With PET-OMAD-S (machine-learned potential), we obtain for fluorite-type F₂Hg a mean linear expansion coefficient α at 300 K of 23.79 ppm/°C, a Grüneisen parameter at 300 K of 2.633, a Cp at 300 K of 73.74 J/(mol K) and an entropy at 298.15 K of 107.91 J/(mol K).
Calculations on Al2Cu (space group P-3m1) with DFT (PBEsol) yield an entropy at 298.15 K of 87.06 J/(mol K).
Calculations on Li₄N₃PZn₄ (space group P4̄3m, #215) with DFT (PBEsol) yield a mean linear expansion coefficient α at 300 K of 18.26 ppm/°C, a Grüneisen parameter at 300 K of 1.865, a Cp at 300 K of 249.6 J/(mol K) and an entropy at 298.15 K of 256.0 J/(mol K).
Calculations on KS₂Y (space group R3̄m, #166) with DFT (PBEsol) yield a min. optical phonon freq. at Γ (imag. as negative) of 106.7 cm⁻¹, a mean linear expansion coefficient α at 300 K of 14.98 ppm/°C, a linear thermal expansivity normal to the c-axis at 300 K of 11.84 ppm/°C, a c-axis coefficient of thermal expansion (CTE) at 300 K of 21.27 ppm/°C, a Grüneisen parameter at 300 K of 1.359 and a Cp at 300 K of 95.08 J/(mol K).
With DFT (PBEsol), we obtain for Pb (space group Fm3̄m, #225) a mean linear expansion coefficient α at 300 K of 23.18 ppm/°C, a Grüneisen parameter at 300 K of 2.359, a Cp at 300 K of 26.41 J/(mol K) and an entropy at 298.15 K of 62.52 J/(mol K). In the lab, Pb (Fm-3m) shows a linear thermal expansion coefficient of 29 10⁻⁶/K (fcc, 273 to 373 K), a Grüneisen parameter of 2.78 (at normal volume (V/V0 = 1)), a heat capacity of 26.7 J/(mol K) (fcc, 293 K) and a standard entropy of 64.8 J/(mol K) (298.15 K, evaluated compilation).
With PBEsol, harmonic, at constant volume, we obtain for In₃Ni₂ (space group P3̄m1, #164) a constant-volume heat capacity at 298 K (PBEsol, harmonic approximation) of 119.5 J/(mol K).
Calculations on CdS (space group Cmc2₁, #36) with PET-OMAD-S (machine-learned potential) yield a mean linear expansion coefficient α at 300 K of 3.191 ppm/°C, a Grüneisen parameter at 300 K of 0.370, a Cp at 300 K of 46.38 J/(mol K) and an entropy at 298.15 K of 73.28 J/(mol K). Experimentally, CdS (P63mc) has a linear thermal expansion coefficient of 4.2 10⁻⁶/K (300 to 343 K) and a heat capacity of 47.6 J/(mol K) (300 K). Experimentally, CdS (wurtzite, P63mc) has a Grüneisen parameter of -0.8 (low-temperature limit, from thermal expansion) and a standard entropy of 71 J/(mol K) (298 K).
With PET-MAD, harmonic (on a structure that the potential relaxed and DFT didn't), we obtain for NiPbSnSr (space group Cmcm, #63) a first phononic band gap edge ratio from a machine-learned interatomic potential (upper/lower, 1 when there is no gap) of 1.15, an EZP (ML potential) of 20.2 meV per atom, a MLIP vibrational entropy S_vib at 298 K of 180.0 J/(mol K) and a harmonic heat capacity at 298 K by a learned potential of 97.2 J/(mol K).
Calculations on Ba2BiScO5 (space group I4mm) (temperature: 300) with PET-MAD, anharmonic (SCPH), at 300 K, on a structure that the potential relaxed and DFT didn't yield a MLIP-based SCPH volume V at T = 300 K of 17.11 Å3/atom and a lattice vibrational entropy at T = 300 K (SCPH, ML force field) of 252.9 J/(mol K).
Calculations on AsIn with PET-OMAD-S (machine-learned potential) yield a mean linear expansion coefficient α at 300 K of 6.106 ppm/°C, a Grüneisen parameter at 300 K of 0.705, a Cp at 300 K of 47.78 J/(mol K) and an entropy at 298.15 K of 78.44 J/(mol K). In the lab, it shows a linear thermal expansion coefficient of 4.52 10⁻⁶/K (298 K), a Grüneisen parameter of 0.54 (298 K), a heat capacity of 47.78 J/(mol K) (cubic) and a standard entropy of 75.7 J/(mol K) (single crystal, 298 K).
Calculations on As₃Cd₄K (space group P4/mmm, #123) (element: K) with PBEsol, harmonic yield a PBEsol first phonon gap edge ratio (upper/lower, 1 if gapless) of 1, a ZPE (PBEsol) of 18.6 meV per atom, a vibrational entropy at 298 K (PBEsol) of 376.8 J/(mol K), a constant-volume heat capacity at 298 K (PBEsol, harmonic approximation) of 195.2 J/(mol K), a normalized first moment of the K partial phonon DOS (PBEsol) of 71 cm⁻¹ and a PBEsol rms displacement of K along one axis at 298 K of 0.223 Å.
Calculations on calcite-type BLuO₃ with DFT (PBEsol) yield a min. optical phonon freq. at Γ (imag. as negative) of 97.53 cm⁻¹, a mean linear expansion coefficient α at 300 K of 2.217 ppm/°C, a Grüneisen parameter at 300 K of 0.405, a Cp at 300 K of 82.50 J/(mol K) and an entropy at 298.15 K of 90.25 J/(mol K). Measurements on BLuO3 (R-3c) find a linear thermal expansion coefficient of 11.69 10⁻⁶/K (along c, 293 K, high-temperature powder XRD).
Calculations on AlB2-type B₂Sc with DFT (PBEsol) yield a min. optical phonon freq. at Γ (imag. as negative) of 427.7 cm⁻¹, a mean linear expansion coefficient α at 300 K of 5.647 ppm/°C, a linear thermal expansivity normal to the c-axis at 300 K of 4.290 ppm/°C, a c-axis coefficient of thermal expansion (CTE) at 300 K of 8.359 ppm/°C, a Grüneisen parameter at 300 K of 1.234 and a Cp at 300 K of 48.84 J/(mol K). As measured, it has a linear thermal expansion coefficient of 7.1 10⁻⁶/K (293 to 873 K, average over directions) and a linear thermal expansion coefficient of 7.6 10⁻⁶/K (AlB2 type, along c, 293 to 873 K, X-ray diffraction).
With a learned potential, harmonic, at constant volume, on a structure that the potential relaxed and DFT didn't, we obtain for Ba₄CaO₇Sr₂ (space group Imm2, #44) a harmonic heat capacity at 298 K by a learned potential of 319 J/(mol K).
With r2SCAN, harmonic, we obtain for Pt₃Sb₄Th₃ (space group I4̄3d, #220) (element: Sb) an upper edge divided by lower edge of the lowest-frequency gap in the r2SCAN phonon spectrum (set to 1 without a gap) of 1, a vibrational zero-point energy at the r²SCAN level of 20.0 meV per atom, a S_vib(298 K, r2SCAN) of 432 J/(mol K), a mean vibration frequency of antimony atoms with the r²SCAN meta-GGA of 130 cm⁻¹, a r²SCAN average force constant of antimony of 128 N/m and a square root of the one-axis MSD of antimony atoms at 0 K calculated with the r²SCAN functional of 0.0344 Å.
With PBEsol+DMFT at 600 K, we obtain for AcO₃Ti (space group R3̄c, #167) (double counting: following, kelvin: 600) a magnetic-ion PDOS normalized to the total DOS at the poorer DMFT gap edge (0 when the gap is absent or determined by a wide band) of 0.0 % and an electronic heat capacity coefficient by DMFT of 11.0 mJ/(mol K²).
With PET-OMAD-S (machine-learned potential), we obtain for zircon-type CaCrO₄ a min. optical phonon freq. at Γ (imag. as negative) of 56.46 cm⁻¹, a mean linear expansion coefficient α at 300 K of 8.989 ppm/°C, a linear thermal expansivity normal to the c-axis at 300 K of 5.065 ppm/°C, a c-axis coefficient of thermal expansion (CTE) at 300 K of 16.84 ppm/°C, a Grüneisen parameter at 300 K of 0.874 and a Cp at 300 K of 111.48 J/(mol K). In the lab, CaCrO4 (I41/amd) shows a linear thermal expansion coefficient of 20.6 10⁻⁶/K (powder, along c, 298 to 848 K, variable-temperature X-ray diffraction).
With DFT (PBEsol), we obtain for AgAlTe₂ (space group I4̄2d, #122) a mean linear expansion coefficient α at 300 K of 5.448 ppm/°C, a Grüneisen parameter at 300 K of 0.624, a Cp at 300 K of 94.68 J/(mol K) and an entropy at 298.15 K of 166.28 J/(mol K).
Calculations on lithiated spinel LiO₂Ti (double counting: following, kelvin: 600) with PBEsol+DMFT at 600 K yield a magnetic-ion PDOS normalized to the total DOS at the poorer DMFT gap edge (0 when the gap is absent or determined by a wide band) of 0.0 % and an electronic heat capacity coefficient by DMFT of 8.4 mJ/(mol K²).
Calculations on N₂SiTi (space group R3̄m, #166) with DFT (PBEsol) yield a min. optical phonon freq. at Γ (imag. as negative) of 277.3 cm⁻¹, a mean linear expansion coefficient α at 300 K of 6.049 ppm/°C, a linear thermal expansivity normal to the c-axis at 300 K of 6.784 ppm/°C, a c-axis coefficient of thermal expansion (CTE) at 300 K of 4.579 ppm/°C, a Grüneisen parameter at 300 K of 1.610 and a Cp at 300 K of 66.60 J/(mol K).
With r2SCAN, harmonic, at constant volume, we obtain for LuCuSi (space group P-6m2) a constant-volume heat capacity at 298 K (r2SCAN, harmonic approximation) of 69.3 J/(mol K).
With PET-OMAD-S (machine-learned potential), we obtain for LaZn5 (space group P6/mmm) a min. optical phonon freq. at Γ (imag. as negative) of 78.55 cm⁻¹, a mean linear expansion coefficient α at 300 K of 21.91 ppm/°C, a Grüneisen parameter at 300 K of 2.212, a Cp at 300 K of 151.20 J/(mol K) and an entropy at 298.15 K of 243.00 J/(mol K).
Calculations on Ba2Mg4BiAs3 (space group Cm) with DFT (PBEsol) yield a mean linear expansion coefficient α at 300 K of 13.31 ppm/°C, a Grüneisen parameter at 300 K of 1.273, a Cp at 300 K of 240.4 J/(mol K) and an entropy at 298.15 K of 369.0 J/(mol K).
With DFT (PBEsol), we obtain for B₂Mo (space group P6₃/mmc, #194) an entropy at 298.15 K of 35.49 J/(mol K).
Calculations on B₂NdRe₂ (space group Fddd, #70) with PET-OMat, quasi-harmonic to first order, at constant pressure (on a structure that the potential relaxed and DFT didn't) yield a constant-pressure heat capacity at 300 K from a machine-learning potential of 103.5 J/(mol K).
Calculations on B1 FRb with PET-OMAD-S (machine-learned potential) yield a mean linear expansion coefficient α at 300 K of 37.06 ppm/°C, a Grüneisen parameter at 300 K of 1.763, a Cp at 300 K of 50.90 J/(mol K) and an entropy at 298.15 K of 81.20 J/(mol K). Experimentally, it has a linear thermal expansion coefficient of 27.5 10⁻⁶/K (295 K), a Grüneisen parameter of 1.43, a heat capacity of 50.7 J/(mol K) (298 K) and a standard entropy of 75.3 J/(mol K) (rock-salt, 298 K).
Calculations on Th6Pd5Au3 (space group R3) with PET-MAD, harmonic, at constant volume, on a structure that the potential relaxed and DFT didn't yield a harmonic heat capacity at 298 K by a learned potential of 344 J/(mol K).
Calculations on rutile GeO2 (space group P42/mnm) (at 12 GPa) with PET-OMAD-S (machine-learned potential) yield an entropy at 298.15 K of 40.74 J/(mol K). Experiment gives GeO2 (tetragonal, P42/mnm) at ambient pressure a standard entropy of 9.5 cal/(mol K) (298 K).
Calculations on OsSnZr (space group P6̄2m, #189) (element: Sn) with a learned potential, harmonic, at constant volume, on a structure that the potential relaxed and DFT didn't yield a harmonic heat capacity at 298 K by a learned potential of 71.4 J/(mol K).
With DFT (PBEsol), we obtain for ZnCdTe2 (space group P-4m2) a min. optical phonon freq. at Γ (imag. as negative) of 44.62 cm⁻¹, a mean linear expansion coefficient α at 300 K of 6.887 ppm/°C, a Grüneisen parameter at 300 K of 0.725, a Cp at 300 K of 97.28 J/(mol K) and an entropy at 298.15 K of 177.64 J/(mol K).
Calculations on B₂HfO₆Sr (space group R3̄, #148) with PBEsol, quasi-harmonic to first order, at constant pressure yield a Cp at 300 K (PBEsol) of 165 J/(mol K).
With DFT (PBEsol), we obtain for CdInGaTe4 (space group I-4) a mean linear expansion coefficient α at 300 K of 9.610 ppm/°C, a Grüneisen parameter at 300 K of 0.686, a Cp at 300 K of 170.59 J/(mol K) and an entropy at 298.15 K of 318.29 J/(mol K).